DFT (r2SCAN) run on Sr4Ga3 intermetallic (space group P-3, #147) finished: computed band gap = 0.00 eV
DFT-PBEsol run on Ag3Al5 intermetallic (space group Cm, #8), ε_biax = -2% in the (001) plane finished: computed band gap = 0.00 eV
HSEsol run on PSbSnZn (space group Cc, #9) finished: computed band gap = 0.98 eV
hybrid DFT (HSE06) run on SrS2 (strontium sulfide) (space group Immm, #71) finished: computed band gap = 1.58 eV [measured: SrS2 (C2/c): band gap = 2.47 eV (nanostructure, diffuse reflectance)]
hybrid DFT (HSE06) run on NpI2Cl5 (space group P-1) finished: computed band gap = 0.80 eV
HSE06+D3(BJ) run on C12H8Br2AuN4 (space group P-1, #2), at p = 5 GPa finished: computed band gap = 0.00 eV
DFT (r2SCAN) run on Hg2Mo2O7 (mercury molybdenum oxide) (space group P-1, #2) finished: computed band gap = 2.42 eV
r²SCAN+rVV10 run on Tl2Ba3I8 (space group C2/m) finished: computed band gap = 3.29 eV
hybrid DFT (HSE06) run on RbMnVCl6 (space group C2) finished: computed band gap = 2.63 eV
r²SCAN+rVV10 run on K2LiTl3Cl6 (potassium lithium thallium chloride) (space group C2/m, #12) finished: computed band gap = 3.62 eV
DFT (LDA) run on BaPdP (barium palladium phosphide) (space group I4_1md, #109) finished: computed band gap = 0.00 eV
r²SCAN+SOC run on TaPt3 intermetallic (space group Fm-3m, #225), constrained to the TaCu3 lattice finished: computed band gap = 0.00 eV